Calculated properties

| formula | space group | case | functional | V/N [Å³/atom] | observed |
|---|---|---|---|---|---|
| alpha-GeTe | R3m | -1% biaxial strain in the (0001) plane | MACE-MPA-0 (machine-learned potential) | 28.4 | unstrained GeTe (Fm-3m): volume = 26.81 Å³/atom (diffraction) |